DFT results

| Compound | Symmetry | System | Functional | Net moment [μB/atom] | measured |
|---|---|---|---|---|---|
| Mn2NbTe3 | P21/m, no. 11 | - | r2SCAN+rVV10 | 0.00 | - |
| ScZrC2 | R-3m, no. 166 | - | r2SCAN | 0.00 | - |
| PbCu4(SeO3)4Br2 | C2/c, no. 15 | - | r2SCAN+U | 0.00 | - |
| Bi2NiRuO6 | P21/c, no. 14 | - | r2SCAN+U | 0.00 | - |
| PuSi3 | P4/mmm, no. 123 | - | HSE06 | 0.00 | - |
| Eu2Hf2O7 | Fd-3m, no. 227 | - | r2SCAN | 1.09 | - |
| NiPt | P-6m2 | - | r2SCAN | 0.59 | Ni0.5Pt0.5 (alloy, Fm-3m): saturation moment per atom 0.22 μB (average moment per atom) |
| rhombohedral C60 polymer (C) | R-3m | - | r2SCAN+rVV10 | 0.00 | - |
| Ba3ReO5Cl2 | Cmcm, no. 63 | - | r2SCAN | 0.00 | - |
| Rh2CoAl | P3m1, no. 156 | (11-20)-oriented surface, 6.7 Å thick | PBEsol | 0.40 | - |
| GeIr2O7 | C2221, no. 20 | - | r2SCAN | 0.00 | - |
| Mn3Si | Pm-3n, no. 223 | - | HSE06 | 3.00 | - |
| SrMnSbF | P4/nmm | - | r2SCAN | 0.00 | - |
| Ca2CoRh2 | Immm, no. 71 | - | r2SCAN | 0.00 | - |
| KRhUS3 | Cmcm, no. 63 | - | r2SCAN | 0.17 | - |
| Nb2MnFeIr2Al2 | P-4m2 | +0.75% biaxial strain in the (001) plane | LDA | 0.10 | - |